{"formula": "LaNb2N3", "sg": "Immm", "xc": "DFT-r2SCAN", "imaginary dielectric function ε2 (interband only) at 3 eV": 11, "imaginary dielectric function ε2 (interband only) at 5 eV": 6.1}
{"formula": "La2Fe3CoGe4", "sg": "C222", "xc": "DFT-r2SCAN", "volume [Å³/atom]": 18.1}
{"formula": "PtNiCuAl3", "sg": "P4mm", "xc": "AM05", "ΔEf [eV per atom]": -0.59}
{"formula": "BaTi(AsO4)2", "sg": "P-3", "xc": "DFT-r2SCAN", "stiffness matrix element C11 [GPa]": 94.1, "stiffness matrix element C12 [GPa]": 8.0, "stiffness matrix element C13 [GPa]": 32.1, "stiffness matrix element C33 [GPa]": 68.3, "stiffness matrix element C44 [GPa]": 34.8, "stiffness matrix element C14 [GPa]": 2.6}
{"formula": "La2Mg2Co", "sg": "P4/mmm", "xc": "DFT-r2SCAN", "position of the reflectivity dip [nm]": 450, "reflectance R(λ_dip) [%]": 45}
{"formula": "SnS", "sg": "P-1", "xc": "DFT-HSE06", "calculated VBM–CBM gap [eV]": 1.02, "experiment": "SnS (orthorhombic, Pnma): band gap 1.07 eV (ceramic)"}
{"formula": "Ba2Pt6GaP", "sg": "R-3m", "xc": "DFT-r2SCAN", "size of the Ga NMR quadrupolar coupling CQ [MHz]": 46.6, "highest zero-field quadrupole resonance frequency of the Ga nuclei [MHz]": 23.3, "principal EFG component Vzz at the P site [×10²¹ V/m²]": 0.32, "P-site field-gradient asymmetry parameter": 0.00}
{"formula": "Sr3Mn2TaO9", "sg": "P-3m1", "xc": "r2SCAN+U", "mean atoms-in-molecules (AIM) charge on Sr [e]": 1.63, "mean atoms-in-molecules (AIM) charge on Mn [e]": 1.94, "mean atoms-in-molecules (AIM) charge on Ta [e]": 2.96, "mean atoms-in-molecules (AIM) charge on O [e]": -1.30}
{"formula": "Mg2AgIn3", "sg": "Pmm2", "xc": "DFT-r2SCAN", "colour parameter L*": 93, "color coordinate a*": -1, "CIELAB b*": 0.00, "CIELAB chroma": 1}
{"formula": "LaScIrO6", "sg": "P-31c", "xc": "DFT-r2SCAN", "energy above the ground-state hull [meV per atom]": 20, "cohesive energy [eV per atom]": 6.02, "ρ [g/cc]": 6.26, "spin-orbit-corrected formation energy per atom [eV per atom]": -2.458, "cohesion energy calculated with SO coupling [eV per atom]": 5.94}
{"formula": "NaAuO2", "sg": "C2/m", "xc": "DFT-HSE06", "calculated smallest direct gap [eV]": 3.428}
{"formula": "TiNiZn3", "sg": "Pm-3m", "xc": "DFT-r2SCAN", "volume [Å³/atom]": 13.7}